Compound & Space group & Case & measured & Theory & Result \\
\hline
Hg2PCl2 & C2/m & - & b = 7.977 Å (single crystal, single-crystal diffraction, on the paper's own axes) & r²SCAN & lattice constant a 8.750 angstrom; b-axis lattice constant 8.023 angstrom; lattice constant c 7.697 angstrom \\
SnAl2BaO6 & P2_1/c & at 2.5 GPa & - & r²SCAN & lattice constant a 5.386 angstrom; b-axis lattice constant 5.122 angstrom; lattice constant c 10.46 angstrom; density 5.173 g/cm³; ⟨dNN⟩ 1.855 angstrom; mean bond length between the Sn site and its 6 nearest neighbours 2.086 angstrom \\
Ga2Zn2Pt2Mg & R-3m & - & - & r²SCAN & lattice constant a 4.330 angstrom; lattice constant c 20.54 angstrom \\
trigonal Se & - & +1.5% biaxial strain in the (0001) plane & unstrained Se (hexagonal, P3121): a = 4.36 Å (298 K); unstrained Se (metallic, P3121): density = 4.79 g/cm³ (298 K) & r²SCAN+D3(BJ) & lattice constant a 4.381 angstrom; lattice constant c 4.990 angstrom; density 4.743 g/cm³; ⟨dNN⟩ 2.379 angstrom; distance from selenium to the closest atom in its first coordination shell 2.379 angstrom; longest Se–neighbour distance in the first coordination sphere 2.379 angstrom \\
SnHf2S2Se4 & P3m1 & at 2 GPa & - & HSE06+D3 & lattice constant a 3.681 angstrom; lattice constant c 17.78 angstrom; density 6.811 g/cm³; ⟨dNN⟩ 2.602 angstrom; distance from hafnium to the closest atom in its first coordination shell 2.531 angstrom; longest Hf–neighbour distance in the first coordination sphere 2.653 angstrom \\
Au2CdGeS4 & Pmn21 & -1.6% biaxial strain in the (100) plane & - & r²SCAN & lattice constant a 7.971 angstrom; b-axis lattice constant 7.085 angstrom; lattice constant c 6.482 angstrom; density 6.416 g/cm³; ⟨dNN⟩ 2.295 angstrom; distance from cadmium to the closest atom in its first coordination shell 2.541 angstrom \\
Ge2SiC & R3m & - & - & r²SCAN & lattice constant a 3.581 angstrom; lattice constant c 17.74 angstrom \\
Cu4PdPt5 & P4/mmm & - & - & r²SCAN & lattice constant a 2.749 angstrom; lattice constant c 18.24 angstrom; density 16.09 g/cm³; ⟨dNN⟩ 2.647 angstrom; shortest interatomic distance 2.635 angstrom \\
FeMnSe2 & P-4m2 & - & - & rVV10 & lattice constant a 3.583 angstrom; lattice constant c 5.878 angstrom; density 5.914 g/cm³; ⟨dNN⟩ 2.413 angstrom \\
LiTiRhPb & F-43m & - & - & r²SCAN & lattice constant a 6.356 angstrom; density 9.438 g/cm³; ⟨dNN⟩ 2.752 angstrom; distance from titanium to the closest atom in its first coordination shell 2.752 angstrom; longest Ti–neighbour distance in the first coordination sphere 2.752 angstrom \\
Ga4In2Te3Se3 & Cm & - & - & r²SCAN+D3(BJ) & lattice constant a 17.44 angstrom; b-axis lattice constant 4.004 angstrom; lattice constant c 10.39 angstrom; density 5.352 g/cm³; ⟨dNN⟩ 2.551 angstrom; conventional-cell β 105.2 deg \\
HfTi7N8 & C2/m & Mo substituting for Ti (site 4 of 4), 1 in 21 & - & r²SCAN & lattice constant a 6.047 angstrom; b-axis lattice constant 8.555 angstrom; lattice constant c 6.069 angstrom; average distance from the dopant site to its 6 nearest neighbors 2.186 angstrom; volume change per atom 0.256 % \\
hexagonal TaB2 & - & - & a = 3.097, c = 3.225 Å (diffraction) & B3LYP & lattice constant a 3.099 angstrom; lattice constant c 3.348 angstrom \\
GdB6 & Pm-3m & - & a = 4.115 Å (CaB6 type) & B3LYP & lattice constant a 4.111 angstrom \\
C8H6Se2 & P2_1/c & at 1.5 GPa & - & r²SCAN+D3(BJ) & lattice constant a 9.179 angstrom; b-axis lattice constant 5.515 angstrom; lattice constant c 7.518 angstrom; density 2.467 g/cm³; ⟨dNN⟩ 1.214 angstrom; distance from carbon to the closest atom in its first coordination shell 1.077 angstrom \\
CsSbSe2 & P2_1/c & - & - & optB88-vdW & lattice constant a 7.671 angstrom; b-axis lattice constant 10.171 angstrom; lattice constant c 7.545 angstrom; β angle 102.48 deg \\
RuLuNaH6 & F-43m & - & - & r²SCAN & lattice constant a 6.884 angstrom; density 6.211 g/cm³; ⟨dNN⟩ 1.857 angstrom \\
Ni3RuGe2 & Pmc2_1 & - & - & r²SCAN & lattice constant a 3.727 angstrom; b-axis lattice constant 7.128 angstrom; lattice constant c 5.554 angstrom; density 9.507 g/cm³; ⟨dNN⟩ 2.359 angstrom; average distance between Ge and its 9 nearest neighbours 2.446 angstrom \\
Pt4VSi5 & P3m1 & +0.8% biaxial strain in the (0001) plane & - & r²SCAN & lattice constant a 3.964 angstrom; lattice constant c 11.96 angstrom; density 9.912 g/cm³; ⟨dNN⟩ 2.452 angstrom; distance from platinum to the closest atom in its first coordination shell 2.406 angstrom; longest Pt–neighbour distance in the first coordination sphere 2.819 angstrom \\
ordered La3In0.75Al0.25 & P4/mmm & substitutional Y impurity at the La site (YLa) (site 3 of 5), 1 in 24 & - & r²SCAN & lattice constant a 5.022 angstrom; lattice constant c 20.35 angstrom; average distance from the dopant site to its 12 nearest neighbors 3.562 angstrom; volume change per atom -0.483 % \\
Ge2Zn2SeTe3 & P3m1 & - & - & r²SCAN+rVV10 & lattice constant a 4.074 angstrom; lattice constant c 17.50 angstrom; density 4.871 g/cm³; ⟨dNN⟩ 2.616 angstrom \\
Co5MnP & P4/mmm & - & - & PBEsol & lattice constant a 3.505 angstrom; lattice constant c 5.995 angstrom; density 8.582 g/cm³; ⟨dNN⟩ 2.260 angstrom \\
Ga2ZnPt2 & P-3m1 & substitutional Ag impurity at the Pt site (AgPt), 5.56% Ag & - & r²SCAN & lattice constant a 4.249 angstrom; lattice constant c 5.192 angstrom; average distance from the dopant site to its 11 nearest neighbors 2.765 angstrom; volume change per atom 0.518 % \\
BiLaO2Se & P2_1/m & -1.5% uniaxial strain along [001] & - & r²SCAN & lattice constant a 6.859 angstrom; b-axis lattice constant 4.128 angstrom; lattice constant c 7.761 angstrom; density 7.217 g/cm³; ⟨dNN⟩ 2.463 angstrom; distance from lanthanum to the closest atom in its first coordination shell 2.384 angstrom \\
PdIrLa & Imma & +3% biaxial strain in the (001) plane & - & r²SCAN & lattice constant a 5.601 angstrom; b-axis lattice constant 5.637 angstrom; lattice constant c 7.482 angstrom; density 12.30 g/cm³; ⟨dNN⟩ 2.852 angstrom; distance from lanthanum to the closest atom in its first coordination shell 3.098 angstrom \\
ordered Mg0.8Zn0.2O & I4/mmm & - & - & r²SCAN & lattice constant a 2.980 angstrom; lattice constant c 21.06 angstrom; density 4.309 g/cm³; ⟨dNN⟩ 2.096 angstrom; distance from oxygen to the closest atom in its first coordination shell 2.087 angstrom; longest O–neighbour distance in the first coordination sphere 2.136 angstrom \\
orthorhombic inverse perovskite Ca3SiO & Pnma & at 3 GPa & Ca3SiO (Pnma): a = 6.666, b = 9.426, c = 6.676 Å (diffraction, on the paper's own axes) & HSE06 & lattice constant a 6.560 angstrom; b-axis lattice constant 9.284 angstrom; lattice constant c 6.579 angstrom; density 2.724 g/cm³; ⟨dNN⟩ 2.479 angstrom; distance from silicon to the closest atom in its first coordination shell 3.081 angstrom \\
Ta4AuC2As & P-6m2 & - & - & r²SCAN & lattice constant a 3.260 angstrom; lattice constant c 12.63 angstrom; density 14.57 g/cm³; ⟨dNN⟩ 2.337 angstrom; distance from tantalum to the closest atom in its first coordination shell 2.183 angstrom; longest Ta–neighbour distance in the first coordination sphere 2.221 angstrom \\
MgZn3S2Se2 & R3m & +1% uniaxial strain along [0001] & - & r²SCAN & lattice constant a 3.936 angstrom; lattice constant c 39.38 angstrom; density 4.172 g/cm³; ⟨dNN⟩ 2.407 angstrom; distance from sulfur to the closest atom in its first coordination shell 2.342 angstrom; longest S–neighbour distance in the first coordination sphere 2.466 angstrom \\
AuZr2Hf & P4/mmm & - & - & r²SCAN & lattice constant a 3.219 angstrom; lattice constant c 8.205 angstrom; density 10.90 g/cm³; ⟨dNN⟩ 3.026 angstrom; average distance between Au and its 12 nearest neighbours 3.064 angstrom \\
Os2RbO6 & Fd-3m & - & a = 10.12 Å (beta-pyrochlore) & PBE & lattice constant a 10.207 angstrom \\
Ir3Rb2CsS6 & Cm & -1% biaxial strain in the (001) plane & - & HSE06 & lattice constant a 6.364 angstrom; b-axis lattice constant 11.02 angstrom; lattice constant c 7.569 angstrom; density 6.991 g/cm³; ⟨dNN⟩ 2.601 angstrom; distance from iridium to the closest atom in its first coordination shell 2.377 angstrom \\